Simulation summary

Crystal & Symmetry & System & Functional & Result & experimental value \\
\hline
cubic VRuSi & #216 & - & MACE-MPA-0 (machine-learned potential) & frequency of the lowest Γ-point optical mode (negative values denote imaginary frequencies) 235.2 cm^-1 & - \\
orthorhombic In2AlNP2 & #44 & - & SevenNet-l3i5 (machine-learned potential) & frequency of the lowest Γ-point optical mode (negative values denote imaginary frequencies) 67.53 cm^-1 & - \\
Pd2CuAu & P3m1 & - & PET-OMat-S (machine-learned potential) & frequency of the lowest Γ-point optical mode (negative values denote imaginary frequencies) 52.17 cm^-1 & - \\
hexagonal HfN & #194 & - & PBEsol & frequency of the lowest Γ-point optical mode (negative values denote imaginary frequencies) 129.3 cm^-1; phonon-limited in-plane resistivity ρab at 300 K 25.15 uOhm cm; c-axis resistivity due to electron-phonon scattering at 300 K 7.072 uOhm cm; total EPC strength λ 0.356; electronic MFP λe (T = 300 K) 10.10 nm & HfN (Fm-3m): resistivity = 33 μΩ cm (295 K, handbook value); HfN (NaCl type, Fm-3m): resistivity = 32 μΩ cm \\
ScCuS2 & P3m1 & - & PBEsol & frequency of the lowest Γ-point optical mode (negative values denote imaginary frequencies) 108.7 cm^-1; Tr(κL)/3 at 300 K 5.333 W/mK; lattice thermal conductivity perpendicular to the c axis at 300 K 5.854 W/mK; c-axis component of the lattice thermal conductivity tensor at 300 K 4.291 W/mK; direction-averaged lattice contribution to the thermal conductivity at 300 K with every element isotopically pure 5.357 W/mK & - \\
B1 ZrN & - & -2.25% biaxial strain in (001), no Poisson relaxation & PBEsol & frequency of the lowest Γ-point optical mode (negative values denote imaginary frequencies) 502.6 cm^-1; phonon-limited in-plane resistivity ρab at 300 K 8.720 uOhm cm; c-axis resistivity due to electron-phonon scattering at 300 K 11.08 uOhm cm; total EPC strength λ 0.641; electronic MFP λe (T = 300 K) 7.103 nm & unstrained ZrN (Fm-3m): electron–phonon coupling constant = 0.627 (by McMillan's formula from the critical temperature); unstrained ZrN (rock-salt, Fm-3m): resistivity = 13.6 μΩ cm (bulk, approximate) \\
Ba2PCl & R-3m & - & PBEsol & frequency of the lowest Γ-point optical mode (negative values denote imaginary frequencies) 74.76 cm^-1; Tr(κL)/3 at 300 K 1.932 W/mK; lattice thermal conductivity perpendicular to the c axis at 300 K 2.407 W/mK; c-axis component of the lattice thermal conductivity tensor at 300 K 0.980 W/mK; direction-averaged lattice contribution to the thermal conductivity at 300 K with every element isotopically pure 1.941 W/mK & - \\
rutile MgF2 & - & at a pressure of 2 GPa & PBEsol & frequency of the lowest Γ-point optical mode (negative values denote imaginary frequencies) 73.83 cm^-1; Tr(κL)/3 at 300 K 20.96 W/mK; lattice thermal conductivity perpendicular to the c axis at 300 K 17.48 W/mK; c-axis component of the lattice thermal conductivity tensor at 300 K 27.91 W/mK; direction-averaged lattice contribution to the thermal conductivity at 300 K with every element isotopically pure 21.24 W/mK & MgF2 (P42/mnm) at ambient pressure: thermal conductivity = 15 W/(m K) (293 K), thermal conductivity = 21 W/(m K) (single crystal, in the basal plane), thermal conductivity = 30 W/(m K) (single crystal, along c) \\
TiWCuAl & F-43m & - & PBEsol & frequency of the lowest Γ-point optical mode (negative values denote imaginary frequencies) 160.2 cm^-1; total EPC strength λ 0.308; electronic MFP λe (T = 300 K) 3.215 nm & - \\
cubic SrF2 & Fm-3m & - & PBEsol & frequency of the lowest Γ-point optical mode (negative values denote imaginary frequencies) 215.2 cm^-1; Tr(κL)/3 at 300 K 7.926 W/mK; direction-averaged lattice contribution to the thermal conductivity at 300 K with every element isotopically pure 7.936 W/mK & thermal conductivity = 8.3 W/(m K) (cubic, single crystal, 300 K) \\
β1-Cu3Al & - & +1.6% (001) biaxial strain & EAM (force field) & frequency of the lowest Γ-point optical mode (negative values denote imaginary frequencies) 194.5 cm^-1 & - \\
monoclinic CaHfPd4P4 & #12 & - & MACE-MPA-0 (machine-learned potential) & frequency of the lowest Γ-point optical mode (negative values denote imaginary frequencies) 32.09 cm^-1 & - \\
hexagonal close-packed Mg & - & +1.5% biaxial strain in (0001), no Poisson relaxation & SevenNet-l3i5 (machine-learned potential) & frequency of the lowest Γ-point optical mode (negative values denote imaginary frequencies) 110.1 cm^-1 & - \\
MgCd2Se3 & I-4m2 & - & PBEsol & frequency of the lowest Γ-point optical mode (negative values denote imaginary frequencies) 41.34 cm^-1; Tr(κL)/3 at 300 K 5.314 W/mK; lattice thermal conductivity perpendicular to the c axis at 300 K 5.855 W/mK; direction-averaged lattice contribution to the thermal conductivity at 300 K with every element isotopically pure 5.428 W/mK & - \\
rhombohedral HfNbSi2 & #166 & - & PBEsol & frequency of the lowest Γ-point optical mode (negative values denote imaginary frequencies) 139.9 cm^-1; phonon-limited in-plane resistivity ρab at 300 K 43.63 uOhm cm; c-axis resistivity due to electron-phonon scattering at 300 K 72.88 uOhm cm; total EPC strength λ 0.759; electronic MFP λe (T = 300 K) 2.870 nm & - \\
trigonal Rb2PdC2 & #164 & - & PBEsol & frequency of the lowest Γ-point optical mode (negative values denote imaginary frequencies) 37.22 cm^-1; ⟨ε∞⟩ 5.422; Tr(κL)/3 at 300 K 6.252 W/mK; lattice thermal conductivity perpendicular to the c axis at 300 K 1.666 W/mK; c-axis component of the lattice thermal conductivity tensor at 300 K 15.42 W/mK; direction-averaged lattice contribution to the thermal conductivity at 300 K with every element isotopically pure 6.376 W/mK & - \\